Simulation summary

formula & symmetry & system & method & remark & result & experimental value \\
\hline
SrP2(010) & P21/c, #14 & terminated by half a plane of Sr over P, from the bulk band edges & DFT (r2SCAN) & - & surface ionization energy 3.0 eV & - \\
Fe0.25La0.75Pd3 & Pm-3m & random alloy & DFT (r2SCAN) & - & volume 18 Å³ per atom & - \\
MnPdTe4 & C2/m, #12 & - & r²SCAN+rVV10 & - & plasma frequency 3.51 eV; rms Fermi velocity 5.58 ×10⁵ m/s; resistivity times mean free path 24.0 ×10⁻¹⁶ Ω m²; lowest plasma frequency 3.10 eV; highest plasma frequency 3.74 eV; resistivity times mean free path along best axis 20.4 ×10⁻¹⁶ Ω m² & - \\
Ti2AgAu & P2/m, #10 & 4/4 SL & DFT (r2SCAN) & - & mean distance from Ag to its 12 nearest neighbours 2.894 Å; mean distance from Au to its 12 nearest neighbours 2.880 Å & - \\
stibnite (Sb2S3) & - & - & MACE-MPA-0 (a learned potential that was trained on PBE), at its own relaxed structure and not DFT's & - & volume 27 Å³ per atom & volume 24.30 Å³/atom (diffraction) \\
GaSb2O6 & P42/mnm, #136 & - & DFT (r2SCAN) & - & volume 12 Å³ per atom & - \\
Rb3NbTe2Se2 & Fmm2 & - & r²SCAN+rVV10 shifted to the HSE06 gap & - & refractive index at long wavelengths 2.26; electronic permittivity 5.10; refractive index at 589 nm 2.66; birefringence at long wavelengths 0.071; birefringence at 589 nm 0.362; onset of direct absorption at 1 per μm 2.14 eV & - \\
monazite-type CePO4 & - & - & r²SCAN+U & - & shear modulus 55.3 GPa; Young's modulus 144 GPa; Poisson ratio 0.30; density 5.16 g/cm³; hydrostatic bulk modulus 117 GPa; universal anisotropy index 0.53 & shear modulus 58 GPa (polycrystal), Young's modulus 150 GPa (polycrystal), density 5.22 g/cm³ (monazite), bulk modulus 121 GPa (polycrystal) \\
ordered Sc0.25Al0.75N & Cm, #8 & Sc vacancy defect & r²SCAN with HSE06 band edges & further charges may be stable & zero phonon line (hole capture at charge -2) 2.68 eV; relaxation energy (hole capture at charge -2) 0.51 eV; mean phonon energy (hole capture at charge -2) 65 meV; lower bound on the Huang Rhys factor (hole capture at charge -2) 7.9; classical barrier to nonradiative capture (hole capture at charge -2) 2.30 eV; emission peak if radiative (hole capture at charge -2) 2.17 eV & - \\
Mg2NiCu & P4/mmm, #123 & - & DFT (PBEsol) & - & volume 14 Å³ per atom & - \\
LaLu3O6 & Pmn21, #31 & under biaxial strain of +1% in the (100) plane & DFT (r2SCAN) & - & volume 13 Å³ per atom & - \\
YIr3B4 & P63/m, #176 & - & DFT (r2SCAN) & - & nearest neighbours (B–B) 1.76 Å; nearest neighbours (Ir–B) 2.18 Å; nearest neighbours (Y–B) 2.63 Å & - \\
Tl2Co(H2P2O7)2·2H2O & P-1 & - & r²SCAN+U and HSE06 & - & electronic permittivity 2.59; ionic permittivity 5.29; refractive index 1.61; birefringence 0.036; reflectance below the gap 0.054; electronic polarisability 30.7 Å³ per formula unit & - \\
TiPd2Pt5 & Pbam, #55 & - & DFT (r2SCAN) & - & absorption of a small sphere in water (400 to 700 nm) 9.5 μm²/μm³; absorption of a small sphere in water (700 to 1350 nm) 2.4 μm²/μm³ & - \\
a-(Al2O3)0.75(Y2O3)0.25 & - & - & r²SCAN+rVV10 & a learned potential made the glass; this method failed its lab check; its conductivities tend to be low & Allen-Feldman thermal conductivity at 300 K 1.18 W/(m K); thermal diffusivity at 300 K 0.481 mm²/s & - \\
Cs2SiAs2 & Ibam & (130) surface, ending in Cs over As and CsAs, from the bulk band edges & r²SCAN+rVV10 & - & surface electron affinity 0.5 eV & - \\
In4Si3GeO14 & R-3m, #166 & - & G0W0+BSE & - & reflectance at 589 nm 11.38 %; refractive index at 589 nm 2.018 & - \\
SrAlSiN3 & Cc & - & hybrid DFT (HSE06) & - & calculated least direct gap 4.73 eV & - \\
LaRhSi & P213 & - & DFT (r2SCAN) & - & permittivity at 633 nm (ε1) -2.4; permittivity at 633 nm (ε2) 22 & - \\
Ta5S8 & P312, #149 & - & r²SCAN+rVV10 & - & electrons per atom (filled shells, Ta 5d) 4.0; electrons per atom (filled shells, S 3p) 4.4; band centre from the Fermi level (filled shells, S 3p) -4.51 eV & - \\
rock-salt CaO & Fm-3m & - & DFT (r2SCAN) & - & band edge's slope at 300 K (valence edge at a fixed lattice) 0.22 meV/K; band edge's zero point shift (valence edge at a fixed lattice) 231 meV; band edge's shift at 300 K (valence edge at a fixed lattice) 256 meV & - \\
MnPdO4 & C2/m, #12 & 300 K & r²SCAN+U+rVV10 & - & median speed (heat carriers along the best direction) 3.8 km/s; median lifetime (heat carriers along the best direction) 21 ps & - \\
tetragonal BaC2 & I4/mmm, #139 & holes & r²SCAN + SOC & - & highest power factor over relaxation time (300 K) 94 ×10¹⁰ W/(m K² s); highest power factor over relaxation time (600 K) 110 ×10¹⁰ W/(m K² s); highest power factor over relaxation time (900 K) 120 ×10¹⁰ W/(m K² s) & - \\
Ge2SiAs3 & C2/m, #12 & - & r²SCAN+rVV10 & - & bulk modulus 33 GPa & - \\